Formula; Space group; System; Functional; Remark; Result; lab value
Bi₄TeS₅; #12; -; HSE06; -; theoretical min. direct gap 1.03 eV; -
Rb4CeTb3S8; R-3m; -; r2SCAN+rVV10; -; "convex hull distance ΔE_hull 4 meV/atom; crystal density 4.55 g cm⁻³; M_tot (excl. Tb 4f) 1 μB per formula unit"; -
monoclinic sodium antimony disulfide; #15; Ni_Sb; r2SCAN with HSE06 band edges; -; "unpaired-spin count for q = 0 1; unpaired-spin count for q = -1 2; unpaired-spin count for q = -3 0.00"; -
CrHBr₄; #15; -; r2SCAN+U+rVV10; -; "average atomic basin volume of chromium from Bader analysis 10.1 Å³; average atomic basin volume of hydrogen from Bader analysis 3.7 Å³; average atomic basin volume of bromine from Bader analysis 33.7 Å³"; -
(202̄3) Ti₂B₂C surface; #194; -; GGA-PBEsol; -; surface energy per unit area 3.63 J/m2; -
Ag₃CoPd₃O₈; #12; -; r2SCAN+U; -; "unscreened plasma frequency 2.31 eV; square root of the mean-square Fermi velocity 3.51 ×10⁵ m/s; bulk resistivity × electron mean free path 34.1 ×10⁻¹⁶ Ω m²; lowest Drude plasma frequency 1.59 eV; largest intraband plasma frequency 2.95 eV; ρλ along the most favorable axis 22.3 ×10⁻¹⁶ Ω m²"; -
yttrium tetraboride; #127; In_Y, substituted fraction x = 1/8; r²SCAN; doubtful: it includes the strain energy of another functional's geometry; ΔE_sub 5.53 eV; -
Co₂PtNi; #123; -2.4% equibiaxial strain in (001); GGA-PBEsol; doubtful; E_strain 16.53 meV/atom; -
BaLuF₅; #15; -; r²SCAN; -; "m*_DOS (electrons) 0.58 m_0; effective density of states in the conduction band at room temperature 1.1e+19 cm^-3; energy offset of the second conduction band from the first 0.61 eV; effective hole mass 31 m_0; hole DOS effective mass 21 m_0; 300 K effective density of valence-band states N_V 2.4e+21 cm^-3"; -
NbCoPtAl; F222; -; GGA-PBEsol; -; volume per atom 14.2 Å³/atom; -
MgZnSe₂; #62; -; HSE06; -; "theoretical min. direct gap 3.13 eV; theoretical energy gap including spin-orbit interaction 3.07 eV"; -
film of tetragonal PrOI (001) on hexagonal LaSeF (101̄0); -; -; r2SCAN+rVV10; -; "work per unit area to separate the interface into two free surfaces 0.48 J/m2; shortest interfacial contact distance 2.65 Å; interfacial dipole energy 0.59 eV"; -
CaAgF₄; #140; -; r²SCAN; -; "vibrational contribution to the free energy at 50 K 45 meV/atom; vibrational contribution to the free energy at 100 K 42 meV/atom; vibrational contribution to the free energy at 200 K 29 meV/atom; vibrational contribution to the free energy at 298 K 7 meV/atom; vibrational contribution to the free energy at 600 K -103 meV/atom; vibrational contribution to the free energy at 1000 K -306 meV/atom"; -
bismuth nickelate; #11; -; r2SCAN+U; -; "maximum local magnetic moment 1.65 μB; spontaneous magnetization 0.00 T; ferromagnetic stabilization energy relative to the lowest competing magnetic order -73 meV per magnetic atom"; BiNiO3 (P-1): ordered moment = 1.76 μB (for Ni, 5 K, neutron powder diffraction)
Sr2Cu2SnGe3; Amm2; -; r²SCAN; -; "crystal density 6.048 g cm⁻³; mean nearest-neighbour distance 2.694 Å; cell parameter a 4.304 Å; b 4.466 Å; length of lattice vector c 18.25 Å; average distance from the Sn site to its 3 nearest neighbors 2.650 Å"; -
Ca4MgAg; P4/mmm; -; r²SCAN; -; "minimum Ca–Ag interatomic distance 3.21 Å; minimum Ca–Mg interatomic distance 3.43 Å"; -